DFT results

Crystal & Space group & System & Theory & Remark & Result & observed \\
\hline
potassium europium palladium oxide (KEuPdO3) & #12 & - & r2SCAN shifted to the HSE06 gap & - & long-wavelength refractive index 2.32; high-frequency dielectric constant 5.41; RI at 589 nm 2.80; Δn(λ → ∞) 0.442; Δn(589 nm) 0.862; photon energy at which the direct absorption coefficient reaches 1 μm⁻¹ 2.26 eV & - \\
monoclinic Cu2SiSe3(010)/rhombohedral NaInSe2(10-14) junction & - & - & r2SCAN+rVV10 with HSE06 band edges & - & Ev(film) - Ev(substrate) 1.23 eV; Ec(film) - Ec(substrate) 0.86 eV & - \\
TmBi2O4I & #123 & (001) facet & band alignment in G0W0 (on r2SCAN's bands) & 4f levels left out & surface IP (G0W0) 7.86 eV; electron affinity χ of the lowest-energy surface from G_0W_0 5.05 eV & - \\
La6Si2SbTe3 & C2/m & - & r2SCAN+rVV10 & - & density of states at the Fermi energy including spin-orbit interaction 0.24 per eV per atom & - \\
Y5PSe5 & #12 & - & r2SCAN+rVV10 & - & DOS at the Fermi level 0.28 per eV per atom & - \\
bismuth nickel vanadium oxide (BiNiV2O8) & #164 & - & r2SCAN+U & - & V 3d orbital occupancy per atom 2.9; occupied V 3d band centre relative to the VBM -3.50 eV; O 2p orbital occupancy per atom 4.8; occupied O 2p band centre relative to the VBM -2.78 eV & - \\
Hf2N2Te & #164 & - & PBEsol & - & calculated density 10.64 g/cc; decomposition energy ΔEd (compound minus competing phases) 3 meV/atom; density of states at the Fermi level 0.12 per eV per atom & - \\
calcium gallium oxide (CaGa4O7) & #31 & - & r2SCAN & - & B0 20 GPa & - \\
AgCuTlInS4 & #82 & - & HSE06 & - & volume 23.5 Å^3/atom & - \\
fergusonite LuTaO4 & #15 & hydrogen in an interstitial position (H_i), at the chemical potential limit most favorable to the defect & r2SCAN with HSE06 band edges & - & formation energy ΔEf with the Fermi level at the center of the bandgap 1.03 eV & - \\
C12H4Cl4S4 & #14 & pressurized to 1 GPa & r2SCAN+D3(BJ) & - & volume 13.7 Å^3/atom & C12H4Cl4S4 (P21/c) at ambient pressure: volume = 14.94 Å³/atom (123 K, diffraction) \\
La-Ni compound LaNi & #63 & - & r2SCAN & - & resistivity temperature coefficient α at room temperature 0.34 % per K; 77 K resistivity 9.4 micro-ohm cm; lowest 8 nm nanowire resistivity among the three axes at room temperature 38 micro-ohm cm; 300 K current-weighted mean free path of conduction electrons 2.9 nm; Drude relaxation time at room temperature 5.6 fs; electronic thermal conductivity from the Wiedemann–Franz law at room temperature 17 W/mK & - \\
PbGe24Si11O72 & #3 & compare: mixture & PBEsol against the same mixture relaxed again & - & PBEsol decomposition energy ΔE_decomp (compound minus competing-phase mixture) 96 meV/atom & - \\
Ba-In-Sn compound Ba3In3Sn & #12 & - & r2SCAN & - & mean Bader basin volume V_Bader of Ba 33.1 Å³; mean Bader basin volume V_Bader of In 42.7 Å³; mean Bader basin volume V_Bader of Sn 38.0 Å³ & - \\
Ce-Ni compound Ce7Ni3 & #186 & - & RPBE & - & Ce spin magnetic moment ms 0.47 μB & - \\
cesium thallium iron iodide (CsTlFe2I8) & #147 & - & HSE06 & - & size of the largest magnetic moment inside any iron atomic sphere 3.87 μB; size of the largest magnetic moment inside any iodine atomic sphere 0.13 μB & - \\
LuSbI6 & #5 & 2D slab, layer count 2 & rVV10 & - & calculated energy gap 2.43 eV & - \\
γ-ZrH & - & - & r2SCAN & - & B0 120 GPa & - \\
magnesium beryllium selenide (MgBeSe2) & #122 & (110) facet & r2SCAN+rVV10 & - & E_surf 0.63 J m-2 & - \\
SrZn3Sn2 & C2/m & 119Sn Mössbauer spectrum & r2SCAN & - & site-averaged isomer shift δIS (CaSnO3 or SnO2 reference) 1.88 mm/s & - \\
Co-Ir compound Co3Ir & #25 & - & r2SCAN & - & volume 11.8 Å^3/atom & - \\
2H-MoS2 & P63/mmc & Au on Mo's site, in the growth that favours it most & r2SCAN+rVV10 with HSE06 band edges & - & formation energy at the VBM for charge state +1 4.16 eV; formation energy at the VBM for charge state 0 4.30 eV; formation energy at the VBM for charge state -1 5.02 eV; formation energy at the VBM for charge state -2 6.27 eV & - \\
Ca2AuGe2Si & Fmmm & - & r2SCAN & - & density of states at the Fermi energy including spin-orbit interaction 0.15 per eV per atom & - \\
Na2Tl2OBr2 & I4/mmm & - & r2SCAN+rVV10 shifted to the HSE06 gap & - & refractive index at 589 nm (E ⊥ c) 2.15; refractive index along the c axis at 589 nm 2.27 & - \\